NaYSn₂Se₄ (C2/m, #12) / HSEsol / calculated least direct gap 1.44 eV / density 5.14 g/cm³
vacancy-ordered double perovskite K2TiCl6 (Fm-3m) / DFT-HSE06 / calculated least direct gap 3.41 eV
Hg(NH₂)Br (Pmma, #51) / DFT-HSE06 / calculated least direct gap 3.59 eV
(BCl₃)(BI₃) (P6̄, #174) / DFT-HSE06 / calculated least direct gap 3.82 eV
orthorhombic SnS (Pnma, #62) / DFT-HSE06 / calculated least direct gap 1.65 eV / density 4.98 g/cm³ / energy above competing phases -80 meV/atom [experiment: smallest direct gap 1.5 eV (orthorhombic alpha), density 5.2 g/cm³ (orthorhombic)]
Cs₄HgTe₂I₂ (I4/mmm, #139) / DFT-HSE06 / calculated least direct gap 2.25 eV
TlInF4 (P4/mmm) / DFT-HSE06 / calculated least direct gap 5.92 eV
LiLuO₂ (I4₁/amd, #141) / DFT-PBE / calculated least direct gap 3.86 eV
scheelite-type AgReO₄ / DFT-HSE06 / calculated least direct gap 3.57 eV
Lu₃TaO₄N₂ (P1, #1) / DFT-HSE06 / calculated least direct gap 4.69 eV / density 10.07 g/cm³
AgMg₂AlS₄ (I4̄, #82) / DFT-HSE06 / calculated least direct gap 3.54 eV
BaAl2Te4 (P4/nbm) / r2SCANh / calculated least direct gap 2.55 eV / density 4.64 g/cm³
PbHgF₃ (P3̄m1, #164) / DFT-HSE06 / calculated least direct gap 4.20 eV / density 7.97 g/cm³ / energy above competing phases 17 meV/atom
Li₅Ca₂Zr₃N₇ (R3m, #160) / DFT-HSE06 / calculated least direct gap 1.17 eV
CuZrF6 (P-1) / DFT-r2SCAN / calculated least direct gap 1.20 eV
Cs₃RbBr₄ (Im3̄m, #229) / HSEsol / calculated least direct gap 5.37 eV / density 4.46 g/cm³ / energy above competing phases 18 meV/atom
Ba₃BN₃ (P4/mmm, #123) / DFT-r2SCAN / calculated least direct gap 0.84 eV
stannite Cu₂FeSnS₄ / DFT-HSE06 / calculated least direct gap 1.52 eV [experiment: band gap 1.3 eV]
GaGe₂As (Pmm2, #25) / DFT-HSE06 / calculated least direct gap 0.84 eV
Nb₂Pt₃Se₈ (Pbam, #55) / DFT-HSE06 / calculated least direct gap 1.10 eV / calculated band gap with spin-orbit coupling 1.00 eV / density 7.67 g/cm³ / energy above competing phases -64 meV/atom
CuGeSe₂Br (Pmn2₁, #31) / DFT-HSE06 / calculated least direct gap 0.42 eV
CaSiF₆ (R3̄, #148) / DFT-HSE06 / calculated least direct gap 10.19 eV
ZnC₈N₆ (Pmna, #53) / DFT-HSE06 / calculated least direct gap 4.38 eV
LiVN₂ (I4̄2d, #122) / DFT-HSE06 / calculated least direct gap 2.70 eV
LiAlTe2 (I-42d) / r2SCANh / calculated least direct gap 3.25 eV / density 4.00 g/cm³ / energy above competing phases -69 meV/atom
Cs₂BaSnTe₄ (I4̄2m, #121) / DFT-HSE06 / calculated least direct gap 2.05 eV
LuYO₂I₂ (Pmma, #51) / HSE06+D3 / calculated least direct gap 4.44 eV / density 6.90 g/cm³
BaPoO3 (R-3c) / DFT-HSE06 / calculated least direct gap 0.25 eV / density 7.77 g/cm³ / energy above competing phases 10 meV/atom
CuBr (P6₃/mmc, #194) / DFT-r2SCAN / calculated least direct gap 0.84 eV [experiment: CuBr (zincblende, F-43m): band gap 3.07 eV (4 K, two-photon absorption)]
Hg₆(PF₆)Te₄F₃ (R3̄, #148) / DFT-HSE06 / calculated least direct gap 3.93 eV
Li2NH (Pnma) / DFT-PBE / calculated least direct gap 2.17 eV
CsAu (Fm-3m) / DFT-HSE06 / calculated least direct gap 2.36 eV